DFT (r2SCAN) gives tetragonal Hg2AgAcF8 in #119 an actinium 5f occupation number per atom of 0.4, an actinium 5f band centre (filled states only, valence band top at zero) of -3.91 eV, a fluorine 2p occupation number per atom of 5.6 and a fluorine 2p band centre (filled states only, valence band top at zero) of -3.58 eV.
r2SCAN shifted to the HSE06 gap predicts that monoclinic YSmNCl3 in #12 has a RI (long-wavelength limit) of 1.97, an optical dielectric constant of 3.87, a n at 589 nm of 2.02, a static electronic birefringence of 0.063, a birefringence (λ = 589 nm) of 0.073 and an Abbe no. of 26.
DFT (r2SCAN) predicts that cubic AlGaYLa in #216 has a colour parameter L* of 83, a color coordinate a* of 1, a b* coordinate in CIELAB colour space of 0.00 and a metric chroma C*ab of 1.
DFT (r2SCAN) predicts that cubic Ni16Ta6Ge7 in #225 has a g(EF) of 0.62 per eV per atom.
DFT (r2SCAN) gives trigonal Pd3Rh2Sc4 in #164 a width of the photon-energy range with hyperbolic dispersion of 0.00 eV and a mean imaginary part of the interband dielectric function from 800 to 2500 nm of 40.
DFT (r2SCAN) gives Zr6RhSn in Pm-3 a nearest-neighbour Zr–Zr distance of 2.67 Å, a minimum zirconium–rhodium bond distance d_min of 3.07 Å and a minimum zirconium–tin bond distance d_min of 3.11 Å.
DFT (r2SCAN) predicts that CaNi2As2 in P-3m1 has an unscreened free-electron (Drude) plasma energy of 4.78 eV, a minimum principal-axis bare plasma energy ħω_p,min of 3.45 eV, an energy of the lowest-lying plasmon of 16.40 eV, a plasmonic figure of merit −ε′/ε″ at 633 nm of 0.65, a solar absorptance αs (opaque) of 44 % and a visible light transmittance of a 10 nm film of 50 %. Experimentally, CaNi2As2 (I4/mmm) has a plasma energy of 4.34 eV (single crystal, in the basal plane, 300 K, ab-plane reflectance).
HSE06 on a learned potential's paths predicts that oxygen vacancy (V_O) diffusion in monoclinic NbScO4 in #12 (ion charge: -2, path: the easiest) has a diffusion energy barrier of 0.69 eV.
DFT (r2SCAN) gives NbFeRuGa in F-43m a minimum iron–gallium bond distance d_min of 2.62 Å, a minimum niobium–iron bond distance d_min of 2.62 Å and a minimum niobium–ruthenium bond distance d_min of 2.62 Å.
HSE06+BSE gives tetragonal Ta2BaO6 in #123 (using the SrTa2O6 cell parameters) a refractive index at λ = 589 nm from the Bethe–Salpeter equation of 2.327.
DFT (r2SCAN) predicts that tetragonal PtRuNi6 in #123 has a g(EF) of 1.04 per eV per atom.
DFT (r2SCAN) predicts that HfSi on top of a-ZrO2 (remark: a learned potential made the glass) has a work function of the separated electrode of 3.62 eV and an unrelaxed Wad of 2.78 J/m^2.
DFT (r2SCAN) gives orthorhombic Al2ScYO6 in #26 a clamped-ion permittivity ε∞ computed with the r2SCAN functional of 3.99.
DFT-PBEsol gives Ba2SrGa2O6 in C2/m a lowest zone-center optical phonon frequency (negative if imaginary) of -51.54 cm^-1.
r2SCAN+rVV10 shifted to the HSE06 gap predicts that monoclinic CsHS3 in #4 has a RI (long-wavelength limit) of 1.96, an optical dielectric constant of 3.84, a n at 589 nm of 2.04, a static electronic birefringence of 0.140, a birefringence (λ = 589 nm) of 0.166 and an Abbe no. of 15.
r2SCAN+rVV10 predicts that RbPSeS2 in Immm (at 300 K) has a median speed of the phonons responsible for heat conduction along the hardest heat-flow direction of 1.1 km s⁻¹ and a median τph (heat carriers, lowest-κ direction) of 8.0 ps.
r2SCAN+rVV10 shifted to the HSE06 gap predicts that monoclinic UBa2Cs3Se6 in #12 has a calculated absorption threshold measured from the band-gap energy of 0.23 eV, a threshold energy for direct absorption of 10 per micrometer of 2.93 eV, a direct contribution to the absorption coefficient at 589 nm of 0.00 per μm and an ideal solar cell efficiency for a 0.5 μm thick absorber with direct absorption only of 11.7 %.
DFT (r2SCAN) gives a neutral Al-on-Ni antisite in Pt3NiAl5 in P3m1 (36-atom cell) a DOS within ~0.4 eV of EF of 0.444 states/eV per atom.
DFT (r2SCAN) predicts that rhombohedral Sc8P3Te3Se in #166 has a wavelength of the reflectance dip of 480 nm and a R at the reflectance dip of 30 %.
DFT (r2SCAN) gives NbCuAl in Amm2 a Nb-4d N(EF) per eV per Nb atom of 0.93, a Cu-3d N(EF) per eV per Cu atom of 0.15 and an Al-3p N(EF) per eV per Al atom of 0.16.
hybrid DFT (HSE06) gives Cl on C's site next to a vacancy of C in 4H-SiC in P63mc (remark: Cl_C–v_C(0) has rearranged away from the named sites) a binding energy (energy released on pairing) for neutral pair from neutral constituents of 3.08 eV.
r2SCAN with HSE06 band edges gives the point defect V_Ca in monoclinic CaS3O10 in #14 (remark: further charges may be stable) a zero-phonon line energy E_ZPL for capture of an electron by the defect with charge -1 of 4.41 eV, a Franck–Condon relaxation energy on electron trapping by the -1 charge state of 1.47 eV, an average phonon energy for electron capture in charge state -1 of 96 meV, a lower bound on the HR factor for electron capture at charge -1 of 15.4, a classical energy barrier to non-radiative electron capture by the defect in charge state -1 of 1.48 eV and a luminescence band maximum for radiative capture of an electron by the defect with charge -1 of 2.95 eV.
r2SCAN+rVV10 gives monoclinic C8H12O2 in #14 a carbon 2p occupation number per atom of 2.8, a carbon 2p band centre (filled states only, valence band top at zero) of -4.84 eV, a hydrogen 1s occupation number per atom of 0.7, a hydrogen 1s band centre (filled states only, valence band top at zero) of -5.24 eV, an oxygen 2p occupation number per atom of 4.4 and an oxygen 2p band centre (filled states only, valence band top at zero) of -3.55 eV.
DFT-PBEsol predicts that AuSn2Sb in R-3m (+3% biaxial strain in the (0001) plane) has a lowest zone-center optical phonon frequency (negative if imaginary) of 65.16 cm^-1.
r2SCAN+rVV10 predicts that C2/c Bi2Ti4O11(201) on Fm-3m PbS(110) has a work of separation W_sep of 0.472 J/m^2, a minimum interfacial distance of 2.39 Å and a potential step due to the interface dipole of 0.479 eV.
DFT (r2SCAN) predicts that the neutral point defect V_In in tetragonal In in #139 (In-rich) has an unrelaxed defect formation energy of 0.27 eV.
DFT (r2SCAN) gives monoclinic Al2La8Si in #12 a colour parameter L* of 83, a color coordinate a* of 0.00, a b* coordinate in CIELAB colour space of 1 and a metric chroma C*ab of 1.
EV93 predicts that the (10-10) surface of hexagonal Al2GaAs3 in #186 (d_slab = 6.9 Å) has a surface ionisation energy of 4.9 eV.
r2SCAN+rVV10 gives monoclinic Rh2KSe4 in #10 a mean imaginary part of the interband dielectric function from 800 to 2500 nm of 4.6.
r2SCAN shifted to the HSE06 gap with spin–orbit coupling predicts that monoclinic PbRb2P2O7 in #15 has a refractive index approximately perpendicular to (001) at a wavelength of 589 nm of 1.71, a refractive index n at 3° from [100] (λ = 589 nm) of 1.73 and a n (E ∥ b, λ = 589 nm) of 1.73.
DFT (r2SCAN) gives the (100) surface of monoclinic ordered Ga0.5Al0.5Cl2 in #14 a γ_surf of 0.1 J/m^2.
r2SCAN+rVV10 with HSE06 band edges predicts that the point defect F_Se in trigonal Ge3TeSe2 in #156 (1c site (2/3, 1/3, 0.12), most favorable growth conditions for the defect) (remark: further charges may be stable) has a formation energy ΔEf with the Fermi level at the center of the bandgap of 1.32 eV.